Calculated properties

Pt₂Sn₃Sb [Pn-3m]
functional: DFT (r2SCAN)
compression modulus: 105 GPa

Li₂WO₄-I, temp. 300 K
functional: DFT (r2SCAN)
phonon frequency at 50% of cumulative κ_lat (grain size 100 nm): 41 cm-1
phonon frequency at 90% of cumulative κ_lat (grain size 100 nm): 186 cm-1

BaSr₂SiO₅ [I4/mcm]
functional: PBEsol ΔSCF, scaled to measurement
estimated E_abs (Ce³⁺, lowest 4f→5d): 2.90 eV

SrVF₆ [P-1]
functional: r²SCAN+U shifted to the HSE06 gap
n (λ = 589 nm, E at 35° to b): 1.60
589 nm index of refraction with vibration direction nearly normal to (001): 1.63
real part of the refractive index at 589 nm with the electric field 44° off the a axis: 1.67

AcZrSbO₆ [P-31c]
functional: r²SCAN+SOC
VB spin splitting: 0.00 meV
k-linear spin-splitting coefficient of the valence band: 0.00 eV Å
conduction-band spin splitting Δc: 0.00 meV
spin-splitting parameter α of the conduction band: 0.00 eV Å

Ta2NbWRu2 [Cmmm]
functional: DFT (r2SCAN)
density of states N(E) averaged over approximately EF ± 0.2 eV: 0.649 states/eV per atom
Drude plasma energy ħω_p averaged over directions: 4.244 eV
direction-averaged ρλ: 13.58 10⁻¹⁶ Ω m²

LaY5In6 [Immm]
functional: DFT (r2SCAN)
remark: metallic, and in good metals electrons carry most of the heat
carrier thermal conductivity at 300 K according to the Wiedemann–Franz law: 19 W/(m·K)
Pugh's ratio B/G: 2.74
compressional wave velocity: 3.69 km/s
sound velocity vT (shear mode): 1.83 km/s
Debye-averaged speed of sound: 2.05 km/s
Debye characteristic temperature: 203 K
κph,min: 0.45 W/(m·K)

YSb(100) [Fm-3m]/AgGaSe₂(101) [I-42d] junction
functional: r²SCAN+rVV10
remark: this method failed a lab check: work of separation
separation work: 0.689 J m-2

ordered Ba₀.₅Sr₀.₅Mg [P4/mmm]
functional: DFT (r2SCAN)
5d-projected local density of states at the Fermi level per eV per barium atom: 1.00
4d-projected local density of states at the Fermi level per eV per strontium atom: 1.05

Ta₂Al [I4/mmm]
functional: DFT (PBEsol)
softest optical mode frequency at q = 0 (negative if unstable): 146.3 cm-1

RhAs [Pnma]
functional: r²SCAN+rVV10
compression modulus: 179 GPa

W4Ru2CoCu [Amm2]
functional: TM
remark: doubtful: it includes the strain energy of another functional's geometry
formation energy from the elements: 0.2 eV atom⁻¹

LaIrC [P4₂/mmc]
functional: DFT (r2SCAN)
per-atom electron population of the occupied C(2p) states: 3.3
barycentre of the filled part of the C 2p band referenced to the Fermi energy: -3.54 eV

YCr₂Al₂₀ [Fd-3m]
functional: DFT (r2SCAN)
formation energy from the elements: -0.1 eV atom⁻¹

Ba6IrPt2Au [R3], 193Ir Mössbauer spectrum
functional: DFT (r2SCAN)
chemical isomer shift of Ir relative to iridium metal: 2.92 mm/s

InAl₂As₃ [Cc], temp. 300 K
functional: r²SCAN+rVV10
lattice contribution to the thermal conductivity parallel to a: 22 W/(m·K)
lattice thermal conductivity κl in the b direction: 19 W/(m·K)
κL,c: 20 W/(m·K)